{"formula": "HfSiS₄", "sg": "#141", "xc": "DFT-r2SCAN", "V/N [Å³ per atom]": 20.7}
{"formula": "Ti₂ZrHfN₄", "sg": "#123", "xc": "TPSS", "V/N [Å³ per atom]": 10.8}
{"formula": "AuPd₂", "sg": "#62", "xc": "DFT-r2SCAN", "V/N [Å³ per atom]": 15.8}
{"formula": "Al₂NP", "sg": "#160", "xc": "DFT-PBEsol", "remark": "doubtful: differences from other cells or methods may come from unequal k-meshes, smearings or other settings", "linear CTE α_avg (300 K) [10⁻⁶/K]": 5.103, "linear thermal expansion coefficient perpendicular to the c axis at room temperature [10⁻⁶/K]": 6.699, "linear expansion coefficient α_∥c at room temperature [10⁻⁶/K]": 1.911, "mean Gruneisen parameter ⟨γ⟩ (300 K)": 0.805}
{"formula": "Os₂LaB₂", "sg": "#139", "xc": "DFT-r2SCAN", "bulk elastic modulus [GPa]": 129}
{"formula": "NaAs", "sg": "P4/mmm", "xc": "DFT-PBE", "bulk elastic modulus [GPa]": 41}
{"formula": "BiNa₃", "sg": "#225", "xc": "DFT-r2SCAN", "theoretical minimum vertical gap between the valence and conduction bands [eV]": 0.25, "experimental value": "BiNa3 (6-layer polytype, P63/mmc): band gap 0.07 eV (film, 3 layers, 4.5 K, scanning tunnelling spectroscopy)"}
{"formula": "zinc-blende BeSe", "case": "at p = 5 GPa", "xc": "DFT-r2SCAN", "remark": "without LO-TO splitting", "highest phonon wavenumber at q = 0 (without LO–TO splitting) [cm⁻¹]": 533, "experimental value": "BeSe (F-43m): highest zone-centre phonon 501 cm⁻¹ (film, Raman scattering)"}
{"formula": "ordered Ge₁.₅Si₁.₅N₄", "sg": "#6", "case": "+1.5% [100]/[010] shear strain", "xc": "PBE0@PBE", "theoretical E_g [eV]": 5.53}
{"formula": "RhCoVSi", "sg": "#216", "xc": "DFT-r2SCAN", "maximum on-site magnetic moment [μB]": 1.52, "μ_0M [T]": 0.71, "abs(P(E_F)) [%]": 100, "energy of the lowest non-ferromagnetic order relative to the ferromagnetic state [meV per magnetic atom]": 77}
{"formula": "AlAgCs₂As₂", "sg": "#72", "xc": "r2SCAN+rVV10", "magnetic moment per atom [μ_B/atom]": 0.00}
{"formula": "AlIn₂AsSb₂ (0 1 0) surface", "sg": "#44", "case": "19.8 Å thick", "xc": "HSE06@PBE", "surface electron affinity [eV]": 4.00}